Calculated properties

r2SCAN with independent particles and HSE06's gap gives Ba<sub>2</sub>Mg(BO<sub>3</sub>)<sub>2</sub> (R-3m, #166) (gap: HSE06, wavelength: 420, thickness: 500) a difference in optical absorption threshold between polarizations of 0.21 eV, a linear absorption coefficient at a wavelength of 420 nm of 0.00 per μm, a maximum theoretical power conversion efficiency (PCE) of a solar absorber layer 500 nm thick of 0.0 %, an ε<sub>∞</sub> (IPA) of 3.18 and a reciprocal dispersive power of 59.8.
r2SCAN with hybrid band edges predicts that a-Si<sub>0.9</sub>B<sub>0.1</sub>O<sub>1.19</sub>N<sub>0.51</sub> in contact with 4H-SiC (remark: a learned potential made the glass) has a valence band offset (VBO, barrier for holes) of 1.297 eV.
r2SCAN with spin–orbit coupling predicts that hole transport in rhombohedral AlF<sub>3</sub> (remark: The holes are so heavy that they may hop rather than move in bands, which the calculation assumes) has a maximum power factor divided by relaxation time at room temperature of 26 ×10¹⁰ W/(m K² s), a maximum power factor divided by relaxation time at 600 K of 42 ×10¹⁰ W/(m K² s) and a maximum power factor divided by relaxation time at 900 K of 45 ×10¹⁰ W/(m K² s).
r2SCAN+rVV10 gives Ba<sub>2</sub>MgZrSe<sub>5</sub> (Cmc2<sub>1</sub>, #36) (calculated at 300 K) a phononic part of the thermal conductivity for heat flow along the crystallographic a axis of 1.7 W/m·K, a lattice thermal conductivity along the b axis of 0.73 W/m·K and a κ<sub>lat</sub> (c axis) of 0.72 W/m·K.
r2SCAN meta-GGA predicts that LaNiIrGe<sub>2</sub> (P4/nmm, #129) has a n(Ir 5d) per atom summed over filled states of 8.0, a DOS-weighted average of E − E<sub>F</sub> over occupied Ir 5d states of -3.08 eV, a n(Ge 4s) per atom summed over filled states of 1.4, a DOS-weighted average of E − E<sub>F</sub> over occupied Ge 4s states of -9.12 eV, a n(Ge 4p) per atom summed over filled states of 2.9 and a DOS-weighted average of E − E<sub>F</sub> over occupied Ge 4p states of -3.60 eV.
r2SCAN meta-GGA predicts that marcasite-type NiSe<sub>2</sub> has a Weiss temperature of -561 K.
rVV10 predicts that C12H8Br2AgN4 (P-1) has a volume per atom of 12 Å³ per atom.
r2SCAN with HSE06 band edges predicts that a F atom occupying an O lattice site (F<sub>O</sub>) in AlVO<sub>4</sub> (P-1, #2) (site multiplicity 2, Wyckoff letter i, coordinates 0.25, 0.8, 0.53) (remark: further charges may be stable) has a full width at half maximum of the emission band at room temperature for hole capture at charge 0 of 0.73 eV.
r2SCAN+rVV10 predicts that hole self-trapping in C<sub>7</sub>H<sub>7</sub>NO<sub>6</sub>Sr (P-1, #2) has an energy gain of the trapped state over the delocalized state of 0.77 eV, an energy level above the valence band maximum of 2.52 eV and a lattice deformation energy of 1.75 eV.
PET-OMat-S (machine-learned potential) predicts that Ti<sub>2</sub>Pd<sub>3</sub> (Cmcm, #63) has a volume per atom of 16 Å³ per atom. As measured, Ti2Pd3 (Cmcm) has a volume of 15.33 Å³/atom (diffraction).
r2SCAN meta-GGA gives WSiC2 (R3m) (-0.8% uniaxial strain along [1-100]) an electronic density of states near the Fermi level (within about 0.2 eV) of 0.393 states/eV per atom, a Fermi-surface average of v<sub>F</sub> of 3.474 10⁵ m/s, an energy difference ΔE with respect to the unstrained lattice of 0.933 meV atom⁻¹ and a uniaxial stress (+ tensile, − compressive) of -3.078 GPa.
r2SCAN meta-GGA gives Y<sub>5</sub>Co<sub>2</sub>Bi (I4/mcm, #140) a modulus of rigidity of 24.9 GPa, a modulus of elasticity of 65.1 GPa, a lateral contraction ratio ν of 0.31, a ρ of 6.32 g/cm^3, a modulus of hydrostatic compression of 55.9 GPa and a universal anisotropy index (5G_V/G<sub>R</sub> + K<sub>V</sub>/K<sub>R</sub> − 6) of 0.87.
Boltzmann equation in r2SCAN predicts that Cu<sub>2</sub>SiS<sub>3</sub> (Cmc2<sub>1</sub>, #36) has a fractional contribution of intermode tunnelling to κ<sub>ph</sub> at room temperature from the phonon Boltzmann equation in r2SCAN of 1.90 %, a lattice thermal conductivity anisotropy ratio κ<sub>max</sub>/κ<sub>min</sub> at room temperature (BTE, r2SCAN) of 1.12, a minimum over directions of the lattice thermal conductivity κ<sub>l</sub> at room temperature from r2SCAN Boltzmann transport of 5.76 W/m·K, a r2SCAN BTE mode-averaged phonon linewidth normalized by frequency at room temperature of 2.98 % and a κ<sub>l</sub>,avg at room temperature (r²SCAN) of 6 W/m·K. In experiments on it, the thermal conductivity is 2.3 W/(m K) (high-temperature allotrope, polycrystal, 298 K).
r2SCAN meta-GGA gives Na<sub>2</sub>PdSe<sub>2</sub> (Cmc2<sub>1</sub>, #36) a Frohlich constant for electrons of 1.55, a binding energy of the electron polaron of 34 meV, an effective mass of the electron polaron of 0.89 mₑ, a hole–LO-phonon Fröhlich coupling α<sub>h</sub> of 1.72, a hole polaron binding energy of 37 meV and a polaron effective mass m<sub>p</sub>* (holes) of 1.7 mₑ.
r2SCAN meta-GGA gives MnPtSb (F-43m, #216) a ρ of 10.28 g/cm^3, a formation energy with respect to competing phases of -41 meV atom⁻¹, an atomization energy per atom of 4.41 eV atom⁻¹ and a Fermi-level density of states of 0.30 per eV per atom. Experimentally, it has a density of 10.38 g/cm³ (C1b, slowly cooled from 850 C, ordered).
HSE06 hybrid DFT gives CaPd<sub>2</sub>Sb(001) (Pnma, #62) (9.1 Å thin film) a computed band gap of 0.0 eV.